NaVO2(IO3)2·H2O (space group P21) by r²SCAN+SOC -> spin splitting ΔE<sub>VB</sub> 4 meV, energy separation of the spin-split conduction bands 0.00 meV
rhombohedral Ba<sub>4</sub>Pt<sub>2</sub>Cl (space group R-3m) by r²SCAN+rVV10 -> density of electronic states at ε<sub>F</sub> 0.44 per eV per atom
tetragonal Ba<sub>2</sub>AgSbO<sub>6</sub> (space group I4/m), holes in the valence band by r²SCAN+SOC (remark: The undoped crystal's own electrons and holes change the coefficient by 10 μV/K or more up to 10¹⁸ per cm³ at 600 K and up to 10²⁰ at 900 K, and the second set's often at heavier doping and lower temperature too. Those values, of which some even have their sign reversed, hang on the gap, and on giving electrons and holes the same relaxation time. r2SCAN usually makes a gap too narrow. HSE06 gives these bands a gap of 1.86 eV) -> maximum power factor divided by relaxation time at 300 K 26 ×10¹⁰ W/(m K² s), maximum power factor divided by relaxation time at 600 K 36 ×10¹⁰ W/(m K² s), maximum power factor divided by relaxation time at 900 K 37 ×10¹⁰ W/(m K² s)
M'-yttrium orthotantalate (space group P2/c) by DFT-HSE06 -> theoretical electronic band gap 5.8 eV; vs observed: optical gap = 5.1 eV (at an unstated temperature, from absorption and luminescence, on a powder)